Simulation summary

KNaNdNbO5 (P4/nmm) was studied in DFT-r2SCAN, where its shear modulus equals 40.3 GPa, its Young's modulus E equals 104 GPa, its Poisson's ratio σ equals 0.29, its density ρ equals 4.64 g/cm³, its bulk modulus B equals 81.3 GPa and its universal anisotropy factor AU equals 0.71.
Ba2Sb3 (P21/c) was studied in r2SCAN+rVV10, where its shear modulus equals 18.0 GPa, its Young's modulus E equals 45.5 GPa, its Poisson's ratio σ equals 0.27, its density ρ equals 5.68 g/cm³, its bulk modulus B equals 32.3 GPa and its universal anisotropy factor AU equals 0.06.
Mg2B (R-3m) was studied in DFT-r2SCAN, where its shear modulus equals 46.5 GPa, its Young's modulus E equals 114 GPa, its Poisson's ratio σ equals 0.22, its density ρ equals 2.08 g/cm³, its bulk modulus B equals 66.5 GPa and its universal anisotropy factor AU equals 1.9.
Within DFT-r2SCAN, mu-Mo6Co7 is found to have a shear modulus of 83.1 GPa, a Young's modulus E of 223 GPa, a Poisson's ratio σ of 0.34, a density ρ of 9.84 g/cm³, a bulk modulus B of 236 GPa and a universal anisotropy factor AU of 0.29.
Within DFT-r2SCAN, Zr5GeSb3 (P63/mcm) is found to have a shear modulus of 71 GPa and a Young's modulus E of 177 GPa.
Within DFT-r2SCAN, CuBe2AlS4 (Pc) is found to have a shear modulus of 51 GPa and a Young's modulus E of 130 GPa.
TaBe3 (R-3m) was studied in DFT-r2SCAN, where its shear modulus equals 151 GPa and its Young's modulus E equals 349 GPa.
Within r2SCAN+rVV10, NiAgSn2 (P-3m1) is found to have a shear modulus of 39 GPa and a Young's modulus E of 102 GPa.
CaTaIr2Al (I-4m2) was studied in DFT-r2SCAN, where its shear modulus equals 39.0 GPa, its Young's modulus E equals 108 GPa, its Poisson's ratio σ equals 0.38, its density ρ equals 10.9 g/cm³, its bulk modulus B equals 147 GPa and its universal anisotropy factor AU equals 0.52.
Within DFT-r2SCAN, FeNi4Pt (Cmmm) is found to have a shear modulus of 99.2 GPa, a Young's modulus E of 258 GPa, a Poisson's ratio σ of 0.30, a density ρ of 11.5 g/cm³, a bulk modulus B of 216 GPa and a universal anisotropy factor AU of 0.78.
Sc3Ir4Al8 (Fm-3m) was studied in DFT-r2SCAN, where its shear modulus equals 86.1 GPa, its Young's modulus E equals 219 GPa, its Poisson's ratio σ equals 0.27, its density ρ equals 7.91 g/cm³, its bulk modulus B equals 160 GPa and its universal anisotropy factor AU equals 0.44.
CaGeP (P4/nmm) was studied in DFT-r2SCAN, where its shear modulus equals 25.3 GPa, its Young's modulus E equals 65.5 GPa, its Poisson's ratio σ equals 0.29, its density ρ equals 3.49 g/cm³ and its bulk modulus B equals 53.0 GPa.
Ba3Y2O5Cl2 (I4/mmm) was studied in DFT-r2SCAN, where its shear modulus equals 35 GPa and its Young's modulus E equals 90 GPa.
Within DFT-r2SCAN, PrGeSi (Imma) is found to have a shear modulus of 20 GPa and a Young's modulus E of 56 GPa.
CuPdAsS2 (Cmc21) was studied in DFT-r2SCAN, where its shear modulus equals 39.8 GPa, its Young's modulus E equals 106 GPa, its Poisson's ratio σ equals 0.33, its density ρ equals 5.82 g/cm³, its bulk modulus B equals 103 GPa and its universal anisotropy factor AU equals 0.46.
Within r2SCAN+U, PbCuF6 (P-1) is found to have a shear modulus of 19 GPa and a Young's modulus E of 47 GPa.
C6H8N2 (P21/c) was studied in r2SCAN+rVV10, where its shear modulus equals 6.3 GPa, its Young's modulus E equals 16.2 GPa, its Poisson's ratio σ equals 0.28, its density ρ equals 1.33 g/cm³, its bulk modulus B equals 11.8 GPa and its universal anisotropy factor AU equals 1.7.
sillenite-type Bi12GeO20 was studied in DFT-r2SCAN, where its shear modulus equals 33 GPa and its Young's modulus E equals 84 GPa. In the lab, it shows a shear modulus of 32 GPa and a Young's modulus of 82 GPa.
Ti5Co6Ga (Immm) was studied in DFT-r2SCAN, where its shear modulus equals 96.4 GPa, its Young's modulus E equals 242 GPa, its Poisson's ratio σ equals 0.26, its density ρ equals 7.04 g/cm³, its bulk modulus B equals 167 GPa and its universal anisotropy factor AU equals 0.05.
Within DFT-r2SCAN, Sr3Ir4Ga4 (I-43m) is found to have a shear modulus of 45.5 GPa, a Young's modulus E of 120 GPa, a Poisson's ratio σ of 0.32, a density ρ of 9.35 g/cm³, a bulk modulus B of 109 GPa and a universal anisotropy factor AU of 0.01.
Within DFT-r2SCAN, YRuGa2 (P21/m) is found to have a shear modulus of 49.1 GPa, a Young's modulus E of 128 GPa, a Poisson's ratio σ of 0.30, a density ρ of 7.59 g/cm³, a bulk modulus B of 105 GPa and a universal anisotropy factor AU of 0.41.
Pd7SbTe2 (I4/mmm) was studied in DFT-r2SCAN, where its shear modulus equals 22.2 GPa, its Young's modulus E equals 62.8 GPa, its Poisson's ratio σ equals 0.42, its density ρ equals 10.1 g/cm³, its bulk modulus B equals 125 GPa and its universal anisotropy factor AU equals 4.3.
Sr4AgSn3 (Pmm2) was studied in DFT-r2SCAN, where its shear modulus equals 18.3 GPa, its Young's modulus E equals 46.4 GPa, its Poisson's ratio σ equals 0.27, its density ρ equals 4.89 g/cm³, its bulk modulus B equals 32.9 GPa and its universal anisotropy factor AU equals 0.33.
CsNbBAsO6 (Pna21) was studied in DFT-r2SCAN, where its shear modulus equals 29 GPa and its Young's modulus E equals 72 GPa.
BaSbS2F (P-1) was studied in r2SCAN+rVV10, where its shear modulus equals 16.3 GPa, its Young's modulus E equals 41.2 GPa, its Poisson's ratio σ equals 0.26, its density ρ equals 4.54 g/cm³, its bulk modulus B equals 28.1 GPa and its universal anisotropy factor AU equals 0.60.
Within DFT-r2SCAN, CaCu3Al2 (P6/mmm) is found to have a shear modulus of 48 GPa and a Young's modulus E of 124 GPa.
Nb2CrRu (P4/mmm) was studied in DFT-r2SCAN, where its shear modulus equals 93.8 GPa, its Young's modulus E equals 249 GPa, its Poisson's ratio σ equals 0.33, its density ρ equals 9.26 g/cm³, its bulk modulus B equals 237 GPa and its universal anisotropy factor AU equals 0.69.
Sc4Ru2ZnSn (R-3m) was studied in DFT-r2SCAN, where its shear modulus equals 41.4 GPa, its Young's modulus E equals 111 GPa, its Poisson's ratio σ equals 0.34, its density ρ equals 6.49 g/cm³, its bulk modulus B equals 118 GPa and its universal anisotropy factor AU equals 0.27.
Within DFT-r2SCAN, δ-tungsten mononitride (P-6m2) is found to have a shear modulus of 175 GPa, a Young's modulus E of 459 GPa, a Poisson's ratio σ of 0.31, a density ρ of 16.1 g/cm³, a bulk modulus B of 401 GPa and a universal anisotropy factor AU of 0.50. As measured, WN (P-6m2) has a density of 15940 kg/m³, or 15.94 g/cm³ (hexagonal) and a bulk modulus of 383 GPa. As measured, WN (phase not stated) has a Young's modulus of 390 GPa (single crystal).
zinc-blende aluminum antimonide was studied in r2SCAN+rVV10, where its shear modulus equals 32 GPa and its Young's modulus E equals 81 GPa. When it is measured, the shear modulus is 31.9 GPa and the Young's modulus is 79.4 GPa (zincblende, isotropic polycrystal average).
Within r2SCAN+U, V4O9 (Pnma) is found to have a shear modulus of 46 GPa and a Young's modulus E of 123 GPa.
SrAgAl2Si (Imm2) was studied in DFT-r2SCAN, where its shear modulus equals 49.2 GPa, its Young's modulus E equals 119 GPa, its Poisson's ratio σ equals 0.21, its density ρ equals 4.43 g/cm³, its bulk modulus B equals 68.5 GPa and its universal anisotropy factor AU equals 0.13.